According to PET-OMAD-S (machine-learned potential), tetragonal InLuP₂O₈ in I4̄m2, no. 119 has a mean linear expansion coefficient α at 300 K of 6.754 ppm/K, a CTE perpendicular to c at 300 K of 5.756 ppm/K, an αc at 300 K of 8.751 ppm/K, a Gruneisen gamma at 300 K of 0.872, an isobaric heat capacity Cp at T = 300 K of 207.2 J/(mol K) and a S at 298.15 K of 213.0 J/(mol K). At the PBEsol level, cooperite (PtS) shows a mean linear expansion coefficient α at 300 K of 3.353 ppm/K, a Gruneisen gamma at 300 K of 0.713, an isobaric heat capacity Cp at T = 300 K of 43.16 J/(mol K) and a S at 298.15 K of 56.32 J/(mol K). In experiments on it, the heat capacity is 43.4 J/(mol K) (298.15 K) and the standard entropy is 55.1 J/(mol K) (cooperite, 298.15 K). At the PET-OMAD-S (machine-learned potential) level, K2Li2SeS in Imma shows a mean linear expansion coefficient α at 300 K of 28.45 ppm/K, a Gruneisen gamma at 300 K of 1.319, an isobaric heat capacity Cp at T = 300 K of 142.20 J/(mol K) and a S at 298.15 K of 192.66 J/(mol K). According to PBEsol, Ni2PtTe6 in R-3 has a mean linear expansion coefficient α at 300 K of 11.70 ppm/K, a Gruneisen gamma at 300 K of 1.181, an isobaric heat capacity Cp at T = 300 K of 222.21 J/(mol K) and a S at 298.15 K of 357.57 J/(mol K). At the r2SCAN level, tetragonal HgAgCuSiTe₄ in I4̄, no. 82 shows a mean linear expansion coefficient α at 300 K of 9.487 ppm/K, a Gruneisen gamma at 300 K of 1.037, an isobaric heat capacity Cp at T = 300 K of 192.80 J/(mol K) and a S at 298.15 K of 354.56 J/(mol K). According to r2SCAN, A15 PtMo₃ has a mean linear expansion coefficient α at 300 K of 7.151 ppm/K, a Gruneisen gamma at 300 K of 2.355, an isobaric heat capacity Cp at T = 300 K of 98.76 J/(mol K) and a S at 298.15 K of 139.92 J/(mol K). According to PBEsol, chalcopyrite CuBS₂ has a mean linear expansion coefficient α at 300 K of 7.070 ppm/K, a Gruneisen gamma at 300 K of 1.152, an isobaric heat capacity Cp at T = 300 K of 78.28 J/(mol K) and a S at 298.15 K of 81.16 J/(mol K). According to r2SCAN, ilmenite-type MgGeO₃ has a mean linear expansion coefficient α at 300 K of 6.843 ppm/K, a CTE perpendicular to c at 300 K of 6.085 ppm/K, an αc at 300 K of 8.359 ppm/K, a Gruneisen gamma at 300 K of 1.296, an isobaric heat capacity Cp at T = 300 K of 88.05 J/(mol K) and a S at 298.15 K of 67.40 J/(mol K). Experimentally, it has a linear thermal expansion coefficient of 7.77 10⁻⁶/K (333 K, X-ray powder diffraction) and a linear thermal expansion coefficient of 6.84 10⁻⁶/K (in the basal plane, 315 K, X-ray powder diffraction). Experimentally, MgGeO3 (phase not stated) has a standard entropy of 70.5 J/(mol K) (298 K). According to r2SCAN, Pt has a mean linear expansion coefficient α at 300 K of 9.150 ppm/K, a Gruneisen gamma at 300 K of 2.741, an isobaric heat capacity Cp at T = 300 K of 25.91 J/(mol K) and a S at 298.15 K of 41.93 J/(mol K). As measured, it has a linear thermal expansion coefficient of 9 10⁻⁶/K (fcc, 293 K), a Grüneisen parameter of 2.54 (derived from expansion, compressibility and heat capacity), a heat capacity of 25.4 J/(mol K) (300 K) and a standard entropy of 41.8 J/(mol K) (fcc, 298 K). At the PET-OMAD-S (machine-learned potential) level, monoclinic Ga₃InS₄ in Pm, no. 6 shows a mean linear expansion coefficient α at 300 K of -2.533 ppm/K, a Gruneisen gamma at 300 K of -0.066, an isobaric heat capacity Cp at T = 300 K of 181.92 J/(mol K) and a S at 298.15 K of 249.36 J/(mol K). At the PET-OMAD-S (machine-learned potential) level, zincblende SnC in F4̄3m, no. 216 shows a mean linear expansion coefficient α at 300 K of 4.358 ppm/K, a Gruneisen gamma at 300 K of 0.870, an isobaric heat capacity Cp at T = 300 K of 37.16 J/(mol K) and a S at 298.15 K of 41.06 J/(mol K). According to r2SCAN, RuIrGa2 in P4/mmm has a mean linear expansion coefficient α at 300 K of 9.924 ppm/K, a Gruneisen gamma at 300 K of 2.471, an isobaric heat capacity Cp at T = 300 K of 97.24 J/(mol K) and a S at 298.15 K of 132.92 J/(mol K). At the PBEsol level, monoclinic ScLuSi₂O₇ in C2, no. 5 shows a mean linear expansion coefficient α at 300 K of 1.845 ppm/K, a Gruneisen gamma at 300 K of 0.359, an isobaric heat capacity Cp at T = 300 K of 187.7 J/(mol K) and a S at 298.15 K of 180.8 J/(mol K). According to PBEsol, β-CuPd has a mean linear expansion coefficient α at 300 K of 12.05 ppm/K, a Gruneisen gamma at 300 K of 2.176, an isobaric heat capacity Cp at T = 300 K of 49.30 J/(mol K) and a S at 298.15 K of 68.94 J/(mol K). At the PBEsol level, rocksalt SnTe shows a mean linear expansion coefficient α at 300 K of 18.84 ppm/K, a Gruneisen gamma at 300 K of 2.118, an isobaric heat capacity Cp at T = 300 K of 50.98 J/(mol K) and a S at 298.15 K of 100.32 J/(mol K). In the lab, it shows a linear thermal expansion coefficient of 21 10⁻⁶/K (cubic, 270 K), a heat capacity of 12.422 cal/(mol K) (298 K) and a standard entropy of 101 J/(mol K) (298 K). At the r2SCAN level, rhombohedral InLuB₂O₆ in R3̄, no. 148 shows a mean linear expansion coefficient α at 300 K of 3.806 ppm/K, a Gruneisen gamma at 300 K of 0.750, an isobaric heat capacity Cp at T = 300 K of 161.1 J/(mol K) and a S at 298.15 K of 162.9 J/(mol K). At the PET-OMAD-S (machine-learned potential) level, B2 AlIr in Pm-3m shows a mean linear expansion coefficient α at 300 K of 8.411 ppm/K, a Gruneisen gamma at 300 K of 2.066, an isobaric heat capacity Cp at T = 300 K of 45.30 J/(mol K) and a S at 298.15 K of 54.52 J/(mol K). According to PET-OMAD-S (machine-learned potential), monoclinic Mg₂Si₂As₃P in C2, no. 5 has a mean linear expansion coefficient α at 300 K of 11.78 ppm/K, a Gruneisen gamma at 300 K of 1.360, an isobaric heat capacity Cp at T = 300 K of 178.16 J/(mol K) and a S at 298.15 K of 228.56 J/(mol K). At the PBEsol level, monoclinic RhIn₂Cu₃O₆ in C2/m, no. 12 shows a mean linear expansion coefficient α at 300 K of 3.744 ppm/K, a Gruneisen gamma at 300 K of 0.617, an isobaric heat capacity Cp at T = 300 K of 236.4 J/(mol K) and a S at 298.15 K of 272.9 J/(mol K). At the PET-OMAD-S (machine-learned potential) level, tetragonal ZrHf₃H₈ in I4/mmm, no. 139 shows a mean linear expansion coefficient α at 300 K of 6.721 ppm/K, a Gruneisen gamma at 300 K of 1.600, an isobaric heat capacity Cp at T = 300 K of 120.7 J/(mol K) and a S at 298.15 K of 160.7 J/(mol K). According to PET-OMAD-S (machine-learned potential), Hf2TiSiO8 in I-4m2 has a mean linear expansion coefficient α at 300 K of 3.373 ppm/K, a Gruneisen gamma at 300 K of 0.829, an isobaric heat capacity Cp at T = 300 K of 215.0 J/(mol K) and a S at 298.15 K of 212.8 J/(mol K). At the PBEsol level, Ti4Pt4Si3Ge in P-43m shows a mean linear expansion coefficient α at 300 K of 6.484 ppm/K, a Gruneisen gamma at 300 K of 1.555, an isobaric heat capacity Cp at T = 300 K of 271.3 J/(mol K), a S at 298.15 K of 325.6 J/(mol K) and a birefringence (ne − no) of 0.000. According to PBEsol, rock-salt YP in Fm-3m has a mean linear expansion coefficient α at 300 K of 8.896 ppm/K, a Gruneisen gamma at 300 K of 1.425, an isobaric heat capacity Cp at T = 300 K of 45.92 J/(mol K) and a S at 298.15 K of 54.68 J/(mol K). At the PET-OMAD-S (machine-learned potential) level, Ir shows a mean linear expansion coefficient α at 300 K of 6.951 ppm/K, a Gruneisen gamma at 300 K of 2.847, an isobaric heat capacity Cp at T = 300 K of 24.30 J/(mol K) and a S at 298.15 K of 34.30 J/(mol K). Measurements on it find a linear thermal expansion coefficient of 6.4 10⁻⁶/K (298 K, CRC Handbook value), a Grüneisen parameter of 1.97, a heat capacity of 25 J/(mol K) (fcc) and a standard entropy of 8.48 cal/(mol K) (fcc, 298 K). At the r2SCAN level, hexagonal W₂VN₃ in P6̄2c, no. 190 shows a mean linear expansion coefficient α at 300 K of 5.321 ppm/K, a Gruneisen gamma at 300 K of 1.878, an isobaric heat capacity Cp at T = 300 K of 116.46 J/(mol K) and a S at 298.15 K of 104.52 J/(mol K). At the PBEsol level, cubic Pd₄Sc₃Li in Im3̄m, no. 229 shows a mean linear expansion coefficient α at 300 K of 14.54 ppm/K, a Gruneisen gamma at 300 K of 2.023, an isobaric heat capacity Cp at T = 300 K of 195.76 J/(mol K) and a S at 298.15 K of 292.96 J/(mol K). At the PBEsol level, rocksalt RbCl shows a mean linear expansion coefficient α at 300 K of 37.60 ppm/K, a Gruneisen gamma at 300 K of 1.622, an isobaric heat capacity Cp at T = 300 K of 51.68 J/(mol K) and a S at 298.15 K of 95.18 J/(mol K). As measured, it has a linear thermal expansion coefficient of 36 10⁻⁶/K (300 K), a Grüneisen parameter of 1.57 (NaCl structure, 298 K, thermodynamic), a heat capacity of 52.3 J/(mol K) (298.15 K) and a standard entropy of 96 J/(mol K) (cubic, 298 K). According to PBEsol, half-Heusler PtMgSb has a mean linear expansion coefficient α at 300 K of 11.43 ppm/K, a Gruneisen gamma at 300 K of 1.824, an isobaric heat capacity Cp at T = 300 K of 73.14 J/(mol K) and a S at 298.15 K of 108.84 J/(mol K). According to PBEsol, B2 ZnLu has a mean linear expansion coefficient α at 300 K of 11.86 ppm/K, a Gruneisen gamma at 300 K of 1.311, an isobaric heat capacity Cp at T = 300 K of 50.56 J/(mol K) and a S at 298.15 K of 88.66 J/(mol K). At the PET-OMAD-S (machine-learned potential) level, β-Y2Si2O7 in C2/m shows a mean linear expansion coefficient α at 300 K of 1.432 ppm/K, a Gruneisen gamma at 300 K of 0.263, an isobaric heat capacity Cp at T = 300 K of 191.6 J/(mol K) and a S at 298.15 K of 188.1 J/(mol K). In the lab, it shows a linear thermal expansion coefficient of 4 10⁻⁶/K (powder, 293.15 to 1473.15 K, high-temperature X-ray diffraction). At the PBEsol level, AlAs shows a mean linear expansion coefficient α at 300 K of 3.803 ppm/K, a Gruneisen gamma at 300 K of 0.516, an isobaric heat capacity Cp at T = 300 K of 44.22 J/(mol K) and a S at 298.15 K of 55.48 J/(mol K). As measured, AlAs (F-43m) has a linear thermal expansion coefficient of 5.2 10⁻⁶/K (sphalerite, 300 to 1100 K, mean, from lattice parameter data), a Grüneisen parameter of 0.66 (high-temperature value, thermal expansion), a heat capacity of 45.8 J/(mol K) (300 K) and a standard entropy of 60.2 J/(mol K) (cubic, 298 K). At the PET-OMAD-S (machine-learned potential) level, rock-salt LaP in Fm-3m shows a mean linear expansion coefficient α at 300 K of 17.10 ppm/K, a Gruneisen gamma at 300 K of 2.348, an isobaric heat capacity Cp at T = 300 K of 49.64 J/(mol K) and a S at 298.15 K of 75.96 J/(mol K). Experimentally, LaP (Fm-3m) has a heat capacity of 44.36 J/(mol K) (single crystal, 300 K, relaxation calorimetry).